Simulation summary

## trinickel boride (space group No. 62)
r2SCAN meta-GGA results
resistivity at 300 K (a): 29 μΩ cm
resistivity at 300 K (b): 14 μΩ cm
resistivity at 300 K (c): 14 μΩ cm
experiment: resistivity 21 μΩ cm (298 K), resistivity 21 μΩ cm (295 K)